[r2SCAN with HSE06 band edges] stannite CuZn2InS4 [I-42m, #121], Mg atom occupying an In lattice site, growth conditions giving the lowest defect formation energy (remark: further charges may be stable): formation energy with Fermi level at valence band top (charge 0) = 0.89 eV, formation energy with Fermi level at valence band top (charge -1) = 1.25 eV
[r2SCAN+SOC] orthorhombic BaH2TeO2F4 [Pmn21, #31], CB electrons (remark: The electrons are so heavy that they may hop rather than move in bands, which the calculation assumes): Seebeck coefficient at 300 K (doping 1e+18 per cm³) = -762 μV/K, Seebeck coefficient at 300 K (doping 1e+19 per cm³) = -564 μV/K, Seebeck coefficient at 300 K (doping 1e+20 per cm³) = -366 μV/K, Seebeck coefficient at 300 K (doping 1e+21 per cm³) = -168 μV/K
[HSE06] zincblende CdTe, As atom occupying a Te lattice site: metastable transition level above valence band (0/-1) = 0.15 eV, metastable transition level below conduction band (0/-1) = 1.36 eV
[r2SCAN+rVV10] rhombohedral CH6F6N3P [R-3m, #166]: volume = 9 Å³ per atom [measured: volume 9.95 Å³/atom (diffraction)]
[r2SCAN shifted to the HSE06 gap] monoclinic ScP3O9 [Cc, #9]: refractive index at 589 nm (along b) = 1.59, refractive index at 589 nm (at 56° from c) = 1.60, refractive index at 589 nm (at 19° from a) = 1.61
[r2SCAN+U] monoclinic MnNbO4 [C2/m, #12], evaluated at temperature T = 600 K: lattice thermal conductivity (a) = 4.6 W/(m K), lattice thermal conductivity (b) = 5.0 W/(m K), lattice thermal conductivity (c) = 2.6 W/(m K)
[r2SCAN] Sb on 6H-SiC(000-1): interface energy = 1.49 J/m²
[r2SCAN+U] szomolnokite (FeSO4·H2O): electron mass (along b) = 31 m_e, electron mass (at 17° from c) = 36 m_e